DFT results

With r2SCAN meta-GGA, we obtain for rhombohedral La$_3$Pt$_4$ (space group R$\bar{3}$, #148) a density of 12.17 g/cm³, a formation energy ΔE$_{cp}$ relative to the most competing phases of -4 meV/atom, an energy of cohesion of 6.16 eV atom⁻¹ and a density of states at the Fermi level of 0.46 per eV per atom.
Calculations on triclinic WMo$_2$Te$_2$O$_{15}$ (space group P1, #1) with HSE06 hybrid DFT yield a formation energy from the elements of -1.43 eV atom⁻¹.
With r2SCAN meta-GGA, we obtain for orthorhombic HfFeB$_3$ (space group Cmcm, #63) a net magnetization of 0.00 μB per atom.
With rev-vdW-DF2, we obtain for rhombohedral Bi$_2$PoTe$_2$ (space group R$\bar{3}$m, #166) a calculated energy band gap of 0.00 eV.
Calculations on hexagonal BaFeO(BO$_3$) (space group P$\bar{6}$, #174) with r2SCAN meta-GGA yield a volume of 13.2 Å³ per atom.
With GGA-PBE, we obtain for rhombohedral Sc$_2$SrSnO$_6$ (space group R3, #146) (remark: doubtful) a hole effective mass (harmonic mean over directions) of 2.576 m0.
Calculations on P2S8 (space group C2/c) with r2SCAN+D4 yield a density of 2.12 g/cm³ and a formation energy ΔE$_{cp}$ relative to the most competing phases of 89 meV/atom.
With HSE06 hybrid DFT, we obtain for orthorhombic Rb$_2$Se$_3$ (space group Cmc2$_1$, #36) a calculated E$_g$^dir of 1.67 eV.
With r2SCAN meta-GGA, we obtain for chalcopyrite zinc germanium arsenide (space group I$\bar{4}$2d, #122) a calculated Kane parameter E$_p$ for the transition across the lowest direct bandgap of 5.18 eV and a calculated energy of the absorption threshold above the fundamental gap of 0.21 eV.
Calculations on Pb2ScTaO6 (space group R3) with HSE06 hybrid DFT yield a calculated E$_g$^dir of 4.08 eV.
With PBE0, we obtain for Y2O2S (space group P63/mmc) a PBE0 band gap of 4.70 eV. Experiment gives Y2O2S (P-3m1) a band gap of 4.8 eV.
With r2SCAN meta-GGA, we obtain for an isolated sheet of HfTiSe$_4$ a calculated energy band gap of 0.23 eV.
With HSE06 hybrid DFT, we obtain for hexagonal NaZnP (space group P6$_3$/mmc, #194) a calculated E$_g$^dir of 1.93 eV.
With GGA-PBE, we obtain for orthorhombic PrFe$_2$B$_6$ (space group Cmmm, #65) a volume of 9.5 Å³ per atom.
Calculations on hexagonal CsLuI$_3$ (space group P6$_3$/mmc, #194) with r2SCAN+rVV10 yield a smallest principal plasma frequency ħω_p of 1.22 eV and a flat-surface absorptance averaged over the solar spectrum of 80 %.
With PET-OMat-S (machine-learned potential), we obtain for AlB2-type ZrB2 (space group P6/mmm) (-2.4% biaxial strain in the (11-20) plane, other dimensions held) a wavenumber of the lowest-lying optical phonon at the Brillouin zone centre (negative if imaginary) of 473.2 cm⁻¹.
Calculations on monoclinic BaB$_2$O$_3$F$_2$ (space group P2$_1$, #4) (start: r²SCAN) with G0W0@r2SCAN yield a minimum direct G0W0 band gap (r2SCAN starting point) of 10.81 eV and an E$_g$,dir − E$_g$ (G0W0 on r2SCAN) of 0.26 eV.
Calculations on rhombohedral Na$_2$MnCl$_6$ (space group R$\bar{3}$, #148) with r2SCAN+rVV10 yield a formation energy from the elements of -1.63 eV atom⁻¹.
With r2SCAN meta-GGA, we obtain for monoclinic Li$_6$Zr$_4$S$_{11}$ (space group C2/m, #12) a density of 3.20 g/cm³, a formation energy ΔE$_{cp}$ relative to the most competing phases of 23 meV/atom and an energy of cohesion of 4.80 eV atom⁻¹.
With r2SCAN meta-GGA, we obtain for skutterudite CeFe₄As₁₂ a density of 7.42 g/cm³, a formation energy ΔE$_{cp}$ relative to the most competing phases of -36 meV/atom, an energy of cohesion of 3.69 eV atom⁻¹ and a density of states at the Fermi level of 0.07 per eV per atom.
With r2SCAN+rVV10, we obtain for rhombohedral niobium ditelluride (NbTe$_2$) (space group R$\bar{3}$m, #166) a density of 6.99 g/cm³, a formation energy ΔE$_{cp}$ relative to the most competing phases of 38 meV/atom, an energy of cohesion of 4.44 eV atom⁻¹ and a density of states at the Fermi level of 0.70 per eV per atom. When NbTe2 (hexagonal) is measured, the density is 7.62 g/cm³.
With r2SCAN+U+rVV10, we obtain for CsVBr3 (space group P63/mmc) a formation energy from the elements of -1.62 eV atom⁻¹.
With r2SCAN meta-GGA, we obtain for cubic Cr$_2$RuGe (space group F$\bar{4}$3m, #216) a shear modulus μ of 62 GPa and a Young's modulus of 164 GPa.
Calculations on CaF2-type nickel disilicide (at 4 gigapascals) with DFT-LDA yield a wavenumber of the lowest-lying optical phonon at the Brillouin zone centre (negative if imaginary) of 328.4 cm⁻¹.